Calculations on HoPt₃ (space group Pm3̄m) with MACE-MPA-0 (a learned potential that was trained on PBE), at its own relaxed structure and not DFT's yield a mean atomic volume of 17.6 Å³ per atom. Experiment gives HoPt3 (Pm-3m) a volume of 16.78 Å³/atom (diffraction).
With r2SCAN with HSE06 band edges, we obtain for antisite Cu on the Mg sublattice in kesterite Cu₂MgSnSe₄ (at the allowed chemical potentials that minimize its formation energy) (remark: further charges may be stable) a ΔE_f(q = -1) with the Fermi energy at the VBM of 0.72 eV.
Calculations on Li₄PdHfO₆ (space group C2) with r2SCAN shifted to the HSE06 gap yield a static index of refraction (electronic only) of 2.17, a clamped-ion dielectric permittivity ε(∞) of 4.71, a RI at 589 nm of 2.27, a long-wavelength birefringence of 0.111, a birefringence at 589 nm of 0.134 and a reciprocal dispersive power of 16.
With r2SCAN with HSE06 band edges, we obtain for S on the O site in AgMoO₂(PO₄) (space group P2₁/c) (4e (0.04, 0.16, 0.76), under optimal growth conditions for forming this defect) a formation energy ΔE_f with the Fermi level at the center of the bandgap of 1.32 eV.
With r2SCANh, we obtain for TiSb12O20 (space group I23) a net magnetization of 0.00 μB/atom.
With r2SCAN shifted to the HSE06 gap, we obtain for Rb₄IrO₄ (space group I4/m) a real part of the refractive index at 589 nm with the electric field perpendicular to c of 2.06 and a refractive index along the c axis at 589 nm of 1.78.
Calculations on PdReN₂ (space group P6̄m2) with r2SCAN meta-GGA yield a bulk modulus B_0 of 291 GPa.
Calculations on GaSb₃(PO₄)₆ (space group R3) with r2SCAN meta-GGA (remark: without LO-TO splitting) yield a highest phonon wavenumber at q = 0 (without LO–TO splitting) of 1315 cm-1.
With r2SCAN+U, we obtain for Ce₄CBr₄Cl (space group C2/m) a net magnetization of 0.06 μB/atom.
Calculations on Mg₂AuGa₈ (space group P4/mmm) with r2SCAN meta-GGA yield an interband part of Im ε(ω) at a photon energy of 3 eV of 9.8 and an interband part of Im ε(ω) at a photon energy of 5 eV of 2.2.
Calculations on B₅SbAs₄ (space group R3m) with r2SCAN-L yield a m_h* (harmonic average over directions) of 0.278 m_0.
With r2SCAN meta-GGA, we obtain for ThGeS (space group I4/mmm) an ε′(633 nm) of 6.9 and an absorptive part ε_2 of the complex permittivity for 633 nm light of 8.7.